Computed values

We ran DFT (LDA) on CdZnSnSe4 (space group I-4) (remark: doubtful: it includes the strain energy of another functional's geometry) and found that its energy of formation is -0.4 eV per atom. When Na2Tl2PtO6 (space group C2/m, No. 12) is calculated with DFT-r2SCAN, the energy above hull is 35 meV/atom, the cohesive energy is 3.73 eV/atom, the density is 8.00 g/cm³ and the formation energy with spin-orbit coupling is -1.075 eV/atom. We ran PET-OMAD-S (machine-learned potential) on Ta3TiCN3 (space group Pm) and found that its volume is 11 Å³ per atom. We ran HSE06 with spin–orbit coupling on electrons in AuSiAs (space group C2, No. 5) and found that its Seebeck coefficient at 300 K (doping 1e+18 per cm³) is -478 μV/K, its Seebeck coefficient at 300 K (doping 1e+19 per cm³) is -294 μV/K, its Seebeck coefficient at 300 K (doping 1e+20 per cm³) is -146 μV/K and its Seebeck coefficient at 300 K (doping 1e+21 per cm³) is -44 μV/K. When substitutional O on the Br site in Y6PdBr10 (space group P-1, No. 2) (site 2i at 0.45 0.82 0.09, in the growth that favours it most) is calculated with r2SCAN+rVV10 with HSE06 band edges (remark: further charges may be stable), the formation energy with Fermi level in mid gap is 1.24 eV. We ran DFT-r2SCAN on Ni9Rh2Cu (space group P4/mmm, No. 123) and found that its resistivity times mean free path along worst axis is 11.0 ×10⁻¹⁶ Ω m² and its spin polarisation of current is 44 %. When RePtS2Se2 (space group Pm, No. 6) is calculated with r2SCAN+D3(BJ), the density of states within about 0.2 eV of the Fermi level is 0.528 states/eV per atom. We ran DFT-r2SCAN on K2PtF6 (space group P-3m1) and found that its mean on site force constant (K) is 33 N/m, its mean on site force constant (Pt) is 867 N/m and its mean on site force constant (F) is 146 N/m. When Sc3Cu2Ag3 (space group P-62m, No. 189) is calculated with DFT-r2SCAN, the resistivity times mean free path along worst axis is 22.8 ×10⁻¹⁶ Ω m². When (H3O)2KAlF6 (space group Pa-3, No. 205) is calculated with DFT-r2SCAN, the field gradient Vzz (K) is 0.63 ×10²¹ V/m², the field gradient's asymmetry (K) is 0.00, the quadrupole coupling size (K) is 0.914 MHz, the highest NQR line (K) is 0.457 MHz, the field gradient Vzz (Al) is 0.127 ×10²¹ V/m² and the field gradient's asymmetry (Al) is 0.00. When non-crystalline Fe–W–B (75 at.% Fe, 5 at.% W and 20 at.% B) is calculated with DFT-r2SCAN (remark: a learned potential made the glass), the harmonic heat capacity (100 K) is 0.206 J/(g K), the harmonic heat capacity (150 K) is 0.294 J/(g K), the harmonic heat capacity (200 K) is 0.347 J/(g K), the harmonic heat capacity (250 K) is 0.380 J/(g K), the harmonic heat capacity (300 K) is 0.402 J/(g K) and the harmonic heat capacity (400 K) is 0.428 J/(g K). We ran DFT-PBEsol on Pd (space group Fm-3m) and found that its volume is 15 Å³ per atom. Measurements on it find a volume of 14.75 Å³/atom (diffraction). We ran DFT-HSE06 on RhRuO4 (space group I41md) and found that its calculated band gap is 0.4 eV. When SrAg5 (space group F-43m, No. 216) is calculated with DFT-r2SCAN, the lowest optical phonon at the zone centre (negative if imaginary) is 48.68 cm⁻¹. We ran DFT-r2SCAN on the Sr3Ga4O9(001) surface (space group P-1, No. 2) (top layer GaO, then O, from the bulk band edges) and found that its surface electron affinity is 2.7 eV. When Ti4VN5 (space group C2/m) is calculated with DFT-PBEsol, the energy of formation is -1.8 eV per atom. We ran r2SCAN+U on CuMnVO4 (space group Cmcm, No. 63) and found that its largest spin moment within a sphere is 4.21 μB and its best other order less best altermagnet is -2.4 meV per magnetic atom. We ran DFT-HSE06 on substitutional F on the O site in BaV2TeO8 (space group P21/c, No. 14) (site 4e at 0.37 0.54 0.95) and found that its transition level above valence band (+1/0) is 2.00 eV and its transition level below conduction band (+1/0) is 1.88 eV. When SrCaCu2Zn2 (space group P-3m1) is calculated with DFT-r2SCAN, the permittivity at 633 nm (ε1) is -12 and the permittivity at 633 nm (ε2) is 8.3. We ran r2SCAN+U on KPaVO4 (space group Imma, No. 74) and found that its quadrupole coupling size (V) is 1.65 MHz and its highest NQR line (V) is 0.344 MHz. We ran mBEEF on Ba3La3AlGa2Si3 (space group C2, No. 5) (on the lattice of Ca3La3AlGa2Si3) and found that its density of states within about 0.4 eV of the Fermi level is 0.521 states/eV per atom. We ran DFT-r2SCAN on Sc3Ru2RhSn3 (space group P-62m, No. 189) and found that its states at the Fermi level is 0.80 per eV per atom. When InGa2 (space group P63/mmc) is calculated with DFT-r2SCAN, the electrons per atom (filled shells, In 5s) is 1.3, the band centre from the Fermi level (filled shells, In 5s) is -4.07 eV, the electrons per atom (filled shells, In 5p) is 1.5, the band centre from the Fermi level (filled shells, In 5p) is -4.14 eV, the electrons per atom (filled shells, Ga 4s) is 1.2 and the band centre from the Fermi level (filled shells, Ga 4s) is -5.35 eV. We ran DFT-PBEsol on MoTi2Al (space group Fm-3m) and found that its lowest optical phonon at the zone centre (negative if imaginary) is 165.1 cm⁻¹. When CoPt2 (space group I4/mmm, No. 139) is calculated with DFT-PBEsol, the current weighted mean free path at 300 K is 32 nm and the currents spin polarisation towards the majority is 77 %. We ran r2SCAN+rVV10 on La6Co2Pt (space group P-31m, No. 162) and found that its mean Bader basin volume (La) is 34.5 Å³, its mean Bader basin volume (Co) is 24.3 Å³ and its mean Bader basin volume (Pt) is 34.1 Å³. When Im-3m Mo(110) on C2/m Hf2Te(001) is calculated with r2SCAN+rVV10, the work of separation is 2.53 J/m², the shortest distance across is 2.73 Å and the contact potential is 1.24 eV. When MoPd6Au (space group P4/mmm, No. 123) is calculated with DFT-r2SCAN, the net moment is 0.0 μB per atom. We ran DFT-PBEsol on the CaRuCuSi2(100) surface (space group I-4m2, No. 119) (6.0 Å film) and found that its work function is 4.0 eV. When Ti3Co2In3 (space group P-62m, No. 189) is calculated with MACE-MPA-0 (machine-learned potential) (remark: without LO-TO splitting), the top optical phonon is 219 cm⁻¹. We ran r2SCAN with spin–orbit coupling on C13H9Cu2IN4 (space group P21/m, No. 11) and found that its valence spin splitting is 0.00 meV, its valence spin splitting coefficient α is 0.00 eV Å, its conduction spin splitting is 0.00 meV and its conduction spin splitting coefficient α is 0.00 eV Å. When BeHgCuS3 (space group Imm2) is calculated with DFT-PBEsol, the density of states within about 0.2 eV of the Fermi level is 0.369 states/eV per atom.